* B1 N1 [F-43m]: PET-OMAD-S (machine-learned potential) average linear thermal expansion coefficient at 300 K 1.809 ppm/K, macroscopic Grüneisen parameter at 300 K 0.818, isobaric heat capacity Cp at T = 300 K 17.066 J/(mol K), entropy at 298.15 K 7.286 J/(mol K); vs expt.: linear thermal expansion coefficient = 1.15 10⁻⁶/K (300 K, handbook value), heat capacity = 16.6 J/(mol K) (cubic (β)); B1 N1 (phase not stated): standard entropy = 14.8 J/(mol K) (298 K)
* Be [P63/mmc]: PBEsol average linear thermal expansion coefficient at 300 K 9.976 ppm/K, macroscopic Grüneisen parameter at 300 K 1.131, isobaric heat capacity Cp at T = 300 K 15.71 J/(mol K), entropy at 298.15 K 8.786 J/(mol K); vs expt.: linear thermal expansion coefficient = 11.2 10⁻⁶/K (293 K, selected literature value), Grüneisen parameter = 1.17 (at normal volume (V/V0 = 1)), heat capacity = 16.4 J/(mol K) (α), standard entropy = 9.5 J/(mol K) (298.15 K, evaluated compilation)
* CsCl-type YTl: LDA average linear thermal expansion coefficient at 300 K 15.26 ppm/K, macroscopic Grüneisen parameter at 300 K 1.944, isobaric heat capacity Cp at T = 300 K 51.14 J/(mol K), entropy at 298.15 K 97.38 J/(mol K)
* α-Sn [Fd-3m]: PBEsol average linear thermal expansion coefficient at 300 K 5.618 ppm/K, macroscopic Grüneisen parameter at 300 K 0.606, isobaric heat capacity Cp at T = 300 K 24.27 J/(mol K), entropy at 298.15 K 44.04 J/(mol K); vs expt.: linear thermal expansion coefficient = 5.4 10⁻⁶/K (α, diamond), heat capacity = 6.16 cal/(mol K) (α (grey tin)), standard entropy = 44.1 J/(mol K) (grey, 298 K); Sn (I41/amd): Grüneisen parameter = 2.11 (293 K)
* L12 Ti3Al [Pm-3m]: PBEsol average linear thermal expansion coefficient at 300 K 9.356 ppm/K, macroscopic Grüneisen parameter at 300 K 1.391, isobaric heat capacity Cp at T = 300 K 94.64 J/(mol K), entropy at 298.15 K 107.44 J/(mol K); vs expt.: Ti3Al (P63/mmc): linear thermal expansion coefficient = 12 10⁻⁶/K (296 to 1273 K)
* rock-salt KCl [Fm-3m]: LDA average linear thermal expansion coefficient at 300 K 29.68 ppm/K, macroscopic Grüneisen parameter at 300 K 1.528, isobaric heat capacity Cp at T = 300 K 50.18 J/(mol K), entropy at 298.15 K 77.90 J/(mol K); vs expt.: linear thermal expansion coefficient = 36 10⁻⁶/K (293 to 333 K), Grüneisen parameter = 1.45 (halite), heat capacity = 51.3 J/(mol K) (298 K), standard entropy = 83 J/(mol K) (298 K)
* LuTiH4 [P4/mmm]: PBEsol average linear thermal expansion coefficient at 300 K 5.689 ppm/K, macroscopic Grüneisen parameter at 300 K 1.033, isobaric heat capacity Cp at T = 300 K 60.42 J/(mol K), entropy at 298.15 K 70.56 J/(mol K)
* CsCl-type MgAu: PET-OMAD-S (machine-learned potential) average linear thermal expansion coefficient at 300 K 21.17 ppm/K, macroscopic Grüneisen parameter at 300 K 2.389, isobaric heat capacity Cp at T = 300 K 49.34 J/(mol K), entropy at 298.15 K 81.02 J/(mol K); vs expt.: heat capacity = 49.8 J/(mol K) (290 to 373 K, mean over 17-100 C)
* V [Im-3m]: PBEsol average linear thermal expansion coefficient at 300 K 7.942 ppm/K, macroscopic Grüneisen parameter at 300 K 1.505, isobaric heat capacity Cp at T = 300 K 24.59 J/(mol K), entropy at 298.15 K 30.06 J/(mol K); vs expt.: linear thermal expansion coefficient = 8 10⁻⁶/K (293 to 373 K), Grüneisen parameter = 1.36 (298 K, heat capacity taken from Debye model, expansion and bulk modulus), heat capacity = 24.9 J/(mol K) (bcc, 298 K), standard entropy = 28.91 J/(mol K) (bcc, 298.15 K)
* body-centered cubic W: PBE average linear thermal expansion coefficient at 300 K 4.657 ppm/K, macroscopic Grüneisen parameter at 300 K 1.726, isobaric heat capacity Cp at T = 300 K 24.25 J/(mol K), entropy at 298.15 K 33.58 J/(mol K); vs expt.: linear thermal expansion coefficient = 4.5 10⁻⁶/K (bcc, wire), Grüneisen parameter = 1.62 (bcc), heat capacity = 24.6 J/(mol K) (at STP), standard entropy = 32.6 J/(mol K) (298.15 K, evaluated compilation)
* B2 LaCd, pressure: 2 GPa: PBEsol average linear thermal expansion coefficient at 300 K 7.456 ppm/K, macroscopic Grüneisen parameter at 300 K 0.864, isobaric heat capacity Cp at T = 300 K 51.04 J/(mol K), entropy at 298.15 K 102.84 J/(mol K)
* K2BrCl [P4/mmm]: PBEsol average linear thermal expansion coefficient at 300 K 40.35 ppm/K, macroscopic Grüneisen parameter at 300 K 1.655, isobaric heat capacity Cp at T = 300 K 103.60 J/(mol K), entropy at 298.15 K 181.24 J/(mol K)
* B8 Y3 Zr1 [P6/mmm]: PET-OMAD-S (machine-learned potential) average linear thermal expansion coefficient at 300 K 7.557 ppm/K, macroscopic Grüneisen parameter at 300 K 1.482, isobaric heat capacity Cp at T = 300 K 211.8 J/(mol K), entropy at 298.15 K 171.5 J/(mol K)
* HfOs [Pm-3m]: PET-OMAD-S (machine-learned potential) average linear thermal expansion coefficient at 300 K 6.385 ppm/K, macroscopic Grüneisen parameter at 300 K 1.752, isobaric heat capacity Cp at T = 300 K 48.46 J/(mol K), entropy at 298.15 K 72.32 J/(mol K)
* CaF2 [Fm-3m]: PET-OMAD-S (machine-learned potential) average linear thermal expansion coefficient at 300 K 19.06 ppm/K, macroscopic Grüneisen parameter at 300 K 1.740, isobaric heat capacity Cp at T = 300 K 67.77 J/(mol K), entropy at 298.15 K 69.06 J/(mol K); vs expt.: linear thermal expansion coefficient = 19 10⁻⁶/K (293 K), Grüneisen parameter = 1.833 (fluorite, 298 K, pulse ultrasonic), heat capacity = 68.7 J/(mol K) (300 K), standard entropy = 68.5 J/(mol K) (298 K)
* rock-salt PbSe [Fm-3m]: PBEsol average linear thermal expansion coefficient at 300 K 19.74 ppm/K, macroscopic Grüneisen parameter at 300 K 2.213, isobaric heat capacity Cp at T = 300 K 51.08 J/(mol K), entropy at 298.15 K 101.60 J/(mol K); vs expt.: linear thermal expansion coefficient = 19.4 10⁻⁶/K (cubic, 300 K), Grüneisen parameter = 1.65 (NaCl type), heat capacity = 50.2 J/(mol K) (cubic, 298 K), standard entropy = 24.5 cal/(mol K) (NaCl type, 298 K)
* cubic SrF2 [Fm-3m]: LDA average linear thermal expansion coefficient at 300 K 15.26 ppm/K, macroscopic Grüneisen parameter at 300 K 1.596, isobaric heat capacity Cp at T = 300 K 68.64 J/(mol K), entropy at 298.15 K 77.94 J/(mol K); vs expt.: linear thermal expansion coefficient = 19 10⁻⁶/K (300 K), Grüneisen parameter = 1.62 (298 K, from thermal expansion, thermal and elastic data), heat capacity = 69.84 J/(mol K) (fluorite, 298 K), standard entropy = 82 J/(mol K) (cubic)
* alpha-Cr: PBE average linear thermal expansion coefficient at 300 K 6.719 ppm/K, macroscopic Grüneisen parameter at 300 K 1.613, isobaric heat capacity Cp at T = 300 K 22.75 J/(mol K), entropy at 298.15 K 22.80 J/(mol K); vs expt.: linear thermal expansion coefficient = 6.2 10⁻⁶/K (298 K, wrought), Grüneisen parameter = 1.3, heat capacity = 23.5 J/(mol K) (273 to 373 K, mean over 0-100 C), standard entropy = 23.8 J/(mol K) (298.15 K, evaluated compilation)
* face-centered cubic Ag: PBEsol average linear thermal expansion coefficient at 300 K 16.67 ppm/K, macroscopic Grüneisen parameter at 300 K 2.449, isobaric heat capacity Cp at T = 300 K 25.31 J/(mol K), entropy at 298.15 K 41.32 J/(mol K); vs expt.: linear thermal expansion coefficient = 19.6 10⁻⁶/K (298 to 373 K), Grüneisen parameter = 2.4 (300 K, nominal value), heat capacity = 25.351 J/(mol K) (fcc, 298 K), standard entropy = 42.55 J/(mol K) (native silver, 298 K)
* ordered Rb0.5K0.5Cl [P4/mmm]: PBE average linear thermal expansion coefficient at 300 K 41.88 ppm/K, macroscopic Grüneisen parameter at 300 K 1.673, isobaric heat capacity Cp at T = 300 K 52.02 J/(mol K), entropy at 298.15 K 92.70 J/(mol K)
* Ca1 Ge4 Mg7 [P-43m]: PET-OMAD-S (machine-learned potential) average linear thermal expansion coefficient at 300 K 17.56 ppm/K, macroscopic Grüneisen parameter at 300 K 1.428, isobaric heat capacity Cp at T = 300 K 286.2 J/(mol K), entropy at 298.15 K 375.6 J/(mol K)
* B2 IrAl [Pm-3m]: PET-OMAD-S (machine-learned potential) average linear thermal expansion coefficient at 300 K 8.413 ppm/K, macroscopic Grüneisen parameter at 300 K 2.066, isobaric heat capacity Cp at T = 300 K 45.30 J/(mol K), entropy at 298.15 K 54.54 J/(mol K)
* rock-salt LiCl: LDA average linear thermal expansion coefficient at 300 K 36.08 ppm/K, macroscopic Grüneisen parameter at 300 K 1.806, isobaric heat capacity Cp at T = 300 K 48.04 J/(mol K), entropy at 298.15 K 54.52 J/(mol K); vs expt.: linear thermal expansion coefficient = 43.8 10⁻⁶/K (293 K), Grüneisen parameter = 1.81 (NaCl structure, from thermal data), heat capacity = 12 cal/(mol K) (298 K), standard entropy = 59.3 J/(mol K) (cubic, 298 K)
* bcc Mo: LDA average linear thermal expansion coefficient at 300 K 4.784 ppm/K, macroscopic Grüneisen parameter at 300 K 1.613, isobaric heat capacity Cp at T = 300 K 23.75 J/(mol K), entropy at 298.15 K 28.60 J/(mol K); vs expt.: linear thermal expansion coefficient = 4.8 10⁻⁶/K (293 to 373 K), Grüneisen parameter = 1.57 (293 K, from expansion), heat capacity = 24.1 J/(mol K) (solid), standard entropy = 28.7 J/(mol K) (298 K)
* CsCl-type LiHg [Pm-3m]: PBEsol average linear thermal expansion coefficient at 300 K 35.37 ppm/K, macroscopic Grüneisen parameter at 300 K 1.920, isobaric heat capacity Cp at T = 300 K 49.02 J/(mol K), entropy at 298.15 K 78.80 J/(mol K)
* AlB2-type HfB2 [P6/mmm]: PET-OMAD-S (machine-learned potential) average linear thermal expansion coefficient at 300 K 4.845 ppm/K, macroscopic Grüneisen parameter at 300 K 1.143, isobaric heat capacity Cp at T = 300 K 50.58 J/(mol K), entropy at 298.15 K 45.66 J/(mol K); vs expt.: linear thermal expansion coefficient = 5.5 10⁻⁶/K (ceramic, mean up to the stated temperature), heat capacity = 11.89 cal/(mol K) (293 K), standard entropy = 10.2 cal/(mol K) (298 K)
* Cu1 Y1 [Pm-3m]: PBEsol average linear thermal expansion coefficient at 300 K 12.80 ppm/K, macroscopic Grüneisen parameter at 300 K 1.460, isobaric heat capacity Cp at T = 300 K 50.34 J/(mol K), entropy at 298.15 K 86.04 J/(mol K)
* stishovite (SiO2) [P42/mnm]: PET-OMAD-S (machine-learned potential) average linear thermal expansion coefficient at 300 K 4.575 ppm/K, macroscopic Grüneisen parameter at 300 K 1.263, isobaric heat capacity Cp at T = 300 K 42.84 J/(mol K), entropy at 298.15 K 25.308 J/(mol K); vs expt.: linear thermal expansion coefficient = 8 10⁻⁶/K (stishovite, along a, 291 to 773 K), Grüneisen parameter = 1.35 (stishovite, 298 K), heat capacity = 42.3 J/(mol K) (stishovite), standard entropy = 6.13 cal/(mol K) (stishovite, 298 K)
* ordered Hf0.25Zr0.75C [Pm-3m]: PBEsol average linear thermal expansion coefficient at 300 K 5.426 ppm/K, macroscopic Grüneisen parameter at 300 K 1.587, isobaric heat capacity Cp at T = 300 K 37.88 J/(mol K), entropy at 298.15 K 34.22 J/(mol K)
* rock-salt CaSe: PET-OMAD-S (machine-learned potential) average linear thermal expansion coefficient at 300 K 15.21 ppm/K, macroscopic Grüneisen parameter at 300 K 1.411, isobaric heat capacity Cp at T = 300 K 48.56 J/(mol K), entropy at 298.15 K 70.80 J/(mol K); vs expt.: heat capacity = 48.1 J/(mol K) (B1, 298.15 K), standard entropy = 67 J/(mol K) (single crystal, 298 K)
* β-CsCl: PBE average linear thermal expansion coefficient at 300 K 42.24 ppm/K, macroscopic Grüneisen parameter at 300 K 1.685, isobaric heat capacity Cp at T = 300 K 52.46 J/(mol K), entropy at 298.15 K 108.18 J/(mol K); vs expt.: CsCl (CsCl type, Pm-3m): Grüneisen parameter = 2.043 (286 K); CsCl (Pm-3m): linear thermal expansion coefficient = 46 10⁻⁶/K, heat capacity = 52.48 J/(mol K) (300 K), standard entropy = 101 J/(mol K) (298.15 K, evaluated compilation)
* Li1 S2 Y1 [R-3m]: PBEsol average linear thermal expansion coefficient at 300 K 20.86 ppm/K, macroscopic Grüneisen parameter at 300 K 1.649, isobaric heat capacity Cp at T = 300 K 94.52 J/(mol K), entropy at 298.15 K 113.64 J/(mol K)